Simulation summary

monoclinic PoSe2 (space group No. 12); rVV10; lowest optical phonon at the zone centre (negative if imaginary) 25.13 cm⁻¹
orthorhombic Ga2O5Sr2 (space group No. 61); r²SCAN; electron effective mass 0.38 electron masses
amorphous Na/Ca-doped SiO2 (12 cation % Na and 6 cation % Ca); r²SCAN+rVV10 (remark: a learned potential made the glass; this method failed its lab check; its conductivities tend to be low); Allen-Feldman thermal conductivity (100 K) 0.439 W/(m K); Allen-Feldman thermal conductivity (150 K) 0.604 W/(m K); Allen-Feldman thermal conductivity (200 K) 0.718 W/(m K); Allen-Feldman thermal conductivity (250 K) 0.802 W/(m K); Allen-Feldman thermal conductivity (400 K) 0.951 W/(m K); Allen-Feldman thermal conductivity (500 K) 1.01 W/(m K)
tetragonal CoNiSi2Zr (space group No. 119), under uniaxial strain of +2% in the [001] direction; PBEsol+DMFT; largest lasting moment of a d shell in the paramagnet 0.376 μB; largest instantaneous moment of a d shell 1.383 μB; mass enhancement of the quasiparticles 1.454
tetragonal BaCo4P4Sc (space group No. 123); r²SCAN; volume 15 Å³ per atom
Sr2LaAlO5 (space group Ima2); an estimate of Ce³⁺'s light (PBEsol ΔSCF and a learned potential's force constants); estimated Stokes shift of Ce³⁺ 0.25 eV; estimated width of each of Ce³⁺'s two emission bands at 300 K 205 meV
tetragonal AgPdPtZn (space group No. 99); r²SCAN; volume 15 Å³ per atom
monoclinic C16H10O4 (space group No. 14); r²SCAN+rVV10; electron mass (at 5° from the normal to the bc plane) 12 m_e; electron mass (along b) 16 m_e; electron mass (at 5° from c) 34 m_e
Pt2Mo-type VNi2 (space group Immm); GGA-PBEsol; electron-phonon coupling constant λ 0.361; electrons' mean free path at 300 K 5.650 nm
monoclinic Cl3CrRb (space group No. 15); r²SCAN+U+rVV10 and HSE06; electronic permittivity 2.87; ionic permittivity 3.82; refractive index 1.69; birefringence 0.084; reflectance below the gap 0.066; electronic polarisability 11.9 Å³ per formula unit
InGa2AlP4 (space group Cm); GGA-PBEsol; formation energy -0.4 eV per atom
Rb3DyV2O8 (space group P-3m1); HSE06 (remark: 4f levels left out); calculated least direct gap 5.10 eV
trigonal Au3RbS2 (space group No. 164); r²SCAN; formation energy -0.5 eV per atom
monoclinic AuNaP (space group No. 12); r²SCAN; colour CIELAB (L*) 67; colour CIELAB (a*) 1; colour CIELAB (b*) 1; colour CIELAB (C*) 1
tetragonal O7S3Si2Y4 (space group No. 141); r²SCAN; gap slope with pressure 3.0 meV/GPa; calculated gap slope with log volume -0.38 eV; calculated least direct gap slope with log volume -0.38 eV; hydrostatic bulk modulus 128 GPa
triclinic C4CdHgN4S3Se (space group No. 1); r²SCAN; highest zone-centre vibration of the computed cell 2202 cm⁻¹; energy of mixing from CdHgC4N4Se4 and CdHgC4N4S4 in the I-4 structure 0.096 meV/atom
monoclinic K4O17Pa3Si4 (space group No. 12); r²SCAN; electrons per atom (filled shells, Si 3p) 0.9; band centre from the valence band top (filled shells, Si 3p) -7.50 eV; electrons per atom (filled shells, O 2p) 4.9; band centre from the valence band top (filled shells, O 2p) -5.79 eV
tetragonal As2B4NSb (space group No. 121), under 0.5 GPa pressure; PET-OMAD-S+D3(BJ) (machine-learned potential) (remark: without LO-TO splitting); highest zone-center phonon 887 cm⁻¹
tetragonal AgMgSe4Zn2 (space group No. 121); PET-OMAD-S (machine-learned potential); bulk modulus 56 GPa
triclinic C12H8ClN3OS (space group No. 2); HSE06; calculated band gap 3.7 eV
MgSc2V2O8 (space group C2); r²SCAN+U; Curie temperature 9.1 K; mean field temperature 21 K; Curie Weiss temperature 21 K; magnon bandwidth 20 meV; spin wave stiffness 12 meV Å²; exchange stiffness 0.06 pJ/m
monoclinic Ba4I4Rh (space group No. 12); r²SCAN+rVV10; formation energy -1.5 eV per atom
monoclinic Nb2O7Sn2 (space group No. 12), electrons; HSE06+SOC; highest power factor over relaxation time (with a coefficient of at least 100 microvolt per K, 300 K) 15 ×10¹⁰ W/(m K² s)
Rb4Ba2SnP4 (space group Cc); r²SCAN+rVV10; electron mass (at 10° from the normal to the bc plane) 0.27 m_e; electron mass (along b) 0.31 m_e; electron mass (at 10° from c) 0.38 m_e
orthorhombic B3Ca4NaO9 (space group No. 40), electrons; HSE06+SOC; highest power factor over relaxation time (300 K) 3.1 ×10¹⁰ W/(m K² s); highest power factor over relaxation time (600 K) 8.7 ×10¹⁰ W/(m K² s); highest power factor over relaxation time (900 K) 15 ×10¹⁰ W/(m K² s)
monoclinic BaCrCuTe3 (space group No. 11), neutral V_{Ba} defect, cell size N_atoms = 24; GGA-PBEsol (remark: doubtful: the moment doesn't fit the electron count, so bands are partly filled on this k-mesh); net spin moment of the cell 11.12 μB; largest spin moment on one atom 3.058 μB
monoclinic Ac2Cs3NdTe6 (space group No. 12); r²SCAN+rVV10; electron mass (along b) 0.45 m_e; electron mass (at 4° from a) 0.46 m_e; electron mass (at 4° from the normal to the ab plane) 0.63 m_e
orthorhombic FNbO7Ta2 (space group No. 65); r²SCAN; electron mass (along c) 0.26 m_e; electron mass (along b) 0.76 m_e; electron mass (along a) 1.6 m_e
monoclinic AuPd3Ta4 (space group No. 6); r²SCAN; density 15.34 g/cm³; mean distance to the nearest neighbour 2.670 Å; lattice constant a 5.345 Å; lattice constant b 4.604 Å; lattice constant c 5.461 Å; β of the conventional cell 92.46 °
NiPt8Ga2 (space group C2/m); r²SCAN; field gradient Vzz (Ni) 4.73 ×10²¹ V/m²; quadrupole coupling size (Ni) 18.5 MHz; highest NQR line (Ni) 9.44 MHz; field gradient Vzz (Ga) -5.58 ×10²¹ V/m²; field gradient's asymmetry (Ga) 0.42
BaSr2Po3 (space group P-3m1); r²SCAN+rVV10; electron effective mass 0.36 electron masses
LiRa3IrO6 (space group C2/c); r²SCAN; energy above hull 0.0 meV/atom; cohesive energy 4.88 eV/atom; density 8.84 g/cm³; formation energy with spin-orbit coupling -2.144 eV/atom